Computed values

We ran vdW-DF2 on orthorhombic perovskite neodymium scandate and found that its G_iso is 78.9 GPa, its isotropic Young's modulus is 201 GPa, its Poisson's ratio of a randomly oriented polycrystal is 0.276, its single-crystal elastic constant C11 is 255 GPa, its single-crystal elastic constant C12 is 100 GPa and its single-crystal elastic constant C13 is 107 GPa.

When wolframite-type magnesium tungsten oxide (P2/c) is calculated with SCAN, the G_iso is 65.2 GPa, the isotropic Young's modulus is 171 GPa, the Poisson's ratio of a randomly oriented polycrystal is 0.314, the single-crystal elastic constant C11 is 231 GPa, the single-crystal elastic constant C12 is 104 GPa and the single-crystal elastic constant C13 is 109 GPa.

When Nb2CAs MAX phase (P63/mmc) is calculated with vdW-DF3-opt2, the G_iso is 126 GPa, the isotropic Young's modulus is 315 GPa, the Poisson's ratio of a randomly oriented polycrystal is 0.254, the single-crystal elastic constant C11 is 342 GPa, the single-crystal elastic constant C12 is 116 GPa and the single-crystal elastic constant C13 is 166 GPa.

Measurements on ScB2 (P6/mmm) find a Young's modulus of 480 GPa (experiment quoted from Levchenko et al.). When AlB2-type scandium diboride is calculated with vdW-DF3-opt2, the G_iso is 200 GPa, the isotropic Young's modulus is 448 GPa, the Poisson's ratio of a randomly oriented polycrystal is 0.122, the single-crystal elastic constant C11 is 505 GPa, the single-crystal elastic constant C12 is 51.0 GPa and the single-crystal elastic constant C13 is 72.9 GPa.

As measured, TaB2 (P6/mmm) has a shear modulus of 228 GPa (powder) and a Young's modulus of 551 GPa (powder). When AlB2-type tantalum diboride is calculated with rev-vdW-DF2, the G_iso is 197 GPa, the isotropic Young's modulus is 487 GPa, the Poisson's ratio of a randomly oriented polycrystal is 0.237, the single-crystal elastic constant C11 is 600 GPa, the single-crystal elastic constant C12 is 142 GPa and the single-crystal elastic constant C13 is 215 GPa.

When tetragonal CsPb2Br5 (I4/mcm) is calculated with r2SCAN+rVV10, the G_iso is 11.3 GPa, the isotropic Young's modulus is 28.2 GPa, the Poisson's ratio of a randomly oriented polycrystal is 0.252, the single-crystal elastic constant C11 is 39.3 GPa, the single-crystal elastic constant C12 is 22.9 GPa and the single-crystal elastic constant C13 is 10.4 GPa.

When NiSi (Pnma) is measured, the Young's modulus is 132 GPa (average in polycrystalline thin film). When MnP-type nickel monosilicide is calculated with revPBE+D3, the G_iso is 86.1 GPa, the isotropic Young's modulus is 223 GPa, the Poisson's ratio of a randomly oriented polycrystal is 0.294, the single-crystal elastic constant C11 is 294 GPa, the single-crystal elastic constant C12 is 181 GPa and the single-crystal elastic constant C13 is 89.2 GPa.

When rock-salt barium sulphide (Fm3̄m) is calculated with r2SCAN, the G_iso is 25.9 GPa, the isotropic Young's modulus is 65.1 GPa, the Poisson's ratio of a randomly oriented polycrystal is 0.256, the single-crystal elastic constant C11 is 98.5 GPa, the single-crystal elastic constant C12 is 17.6 GPa and the single-crystal elastic constant C13 is 17.6 GPa.